Simulation summary

Compound & Symmetry & System & lab value & Theory & Theoretical band gap [eV] \\
\hline
orthorhombic BiSc$_{4}$Se$_{3}$ & Pmmm, no. 47 & under uniaxial strain of +2.4% in the [010] direction & - & LAK & 0.00 \\
orthorhombic AgF$_{8}$Na$_{2}$Zr & Cmmm, no. 65 & - & - & HSE06 & 3.05 \\
ZrIrSb & F-43m & - & optical gap 1.9 eV (diffuse reflectance) & HSE06 & 2.08 \\
orthorhombic Co$_{3}$Fe$_{3}$Ga$_{2}$ & Pmmm, no. 47 & - & - & r2SCAN & 0.00 \\
Cr2SnTe5 & P21/m & - & - & HSE06+D3 & 0.00 \\
orthorhombic CrCs$_{2}$S$_{4}$Ti & Fddd, no. 70 & - & - & HSE06 & 1.67 \\
trigonal Ga$_{2}$Mg$_{2}$Te$_{5}$ & P-3m1, no. 164 & - & - & HSE06 & 0.76 \\
Cd₄SSeTe₂ & R3m & +1% (0001) biaxial strain, out-of-plane dimension fixed & - & r2SCAN & 0.52 \\
orthorhombic Be$_{2}$Ni$_{2}$OsPa & Cmmm, no. 65 & - & - & LDA & 0.00 \\
CdSc2HfO6 & P-6m2 & - & - & HSE06 & 0.00 \\
tetragonal GeO$_{4}$Zr & I4$_{1}$/a, no. 88 & - & - & HSE06 & 5.78 \\
monoclinic I$_{7}$Li$_{3}$Pa & Cm, no. 8 & - & - & HSE06 & 3.22 \\